Calculated properties

InLiSb (space group P-3m1) was studied in PBEsol, where its elastic constant C44 equals 21.21 GPa, its Poisson's ratio (Hill average) equals 0.266, its longitudinal speed of sound in a polycrystal equals 3.523 km/s, its transverse speed of sound in a polycrystal equals 1.989 km/s and its elastic Debye temperature equals 219.0 K. Within PET-OMat-S (machine-learned potential), IrPbRbH6 (space group P3m1) is found to have an elastic constant C44 of 17.75 GPa, a Poisson's ratio (Hill average) of 0.248, a longitudinal speed of sound in a polycrystal of 2.677 km/s, a transverse speed of sound in a polycrystal of 1.550 km/s and an elastic Debye temperature of 204.5 K. Within PET-MAD-S 1.6 (machine-learned potential), SnZr2N (space group R-3m) is found to have an elastic constant C44 of 55.57 GPa, a Poisson's ratio (Hill average) of 0.317, a longitudinal speed of sound in a polycrystal of 5.137 km/s, a transverse speed of sound in a polycrystal of 2.657 km/s and an elastic Debye temperature of 341.4 K. SnSr4Se5 (space group R-3m) was studied in PET-MAD-S 1.6 (machine-learned potential), where its elastic constant C44 equals 37.67 GPa, its Poisson's ratio (Hill average) equals 0.232, its longitudinal speed of sound in a polycrystal equals 4.240 km/s, its transverse speed of sound in a polycrystal equals 2.505 km/s and its elastic Debye temperature equals 265.1 K. Measurements on GeO2 (P3221) find a C44 of 37 GPa (single crystal, Brillouin scattering), a longitudinal speed of sound of 4.1 km/s (α-quartz, polycrystal) and a transverse speed of sound of 2.55 km/s (α-quartz, polycrystal). Measurements on GeO2 (amorphous) find a Poisson's ratio of 0.21 and a Debye temperature of 307 K (from elastic constants, sound velocities). Within r²SCAN, alpha-quartz GeO2 (space group P3221) is found to have an elastic constant C44 of 31.94 GPa, a Poisson's ratio (Hill average) of 0.252, a longitudinal speed of sound in a polycrystal of 4.297 km/s, a transverse speed of sound in a polycrystal of 2.474 km/s and an elastic Debye temperature of 342.6 K. Within PBEsol, Cd5HgS4Te2 (space group P3m1) is found to have an elastic constant C44 of 12.39 GPa, a Poisson's ratio (Hill average) of 0.369, a longitudinal speed of sound in a polycrystal of 3.537 km/s, a transverse speed of sound in a polycrystal of 1.612 km/s and an elastic Debye temperature of 178.7 K. ordered K2Se0.5Te0.5 (space group P4/mmm) was studied in PET-MAD-S 1.6 (machine-learned potential), where its elastic constant C44 equals 6.92 GPa, its Poisson's ratio (Hill average) equals 0.288, its longitudinal speed of sound in a polycrystal equals 3.252 km/s, its transverse speed of sound in a polycrystal equals 1.774 km/s and its elastic Debye temperature equals 170.6 K. Within PBEsol, In4AuAg3O8 (space group R-3m) is found to have an elastic constant C44 of 13.68 GPa, a highest zone-centre vibration of the computed cell of 620.2 cm⁻¹, an energy of mixing from AgInO2 and AuInO2 in the R-3m structure of -9.062 meV/atom, a Poisson's ratio (Hill average) of 0.379, a longitudinal speed of sound in a polycrystal of 4.659 km/s and a transverse speed of sound in a polycrystal of 2.060 km/s.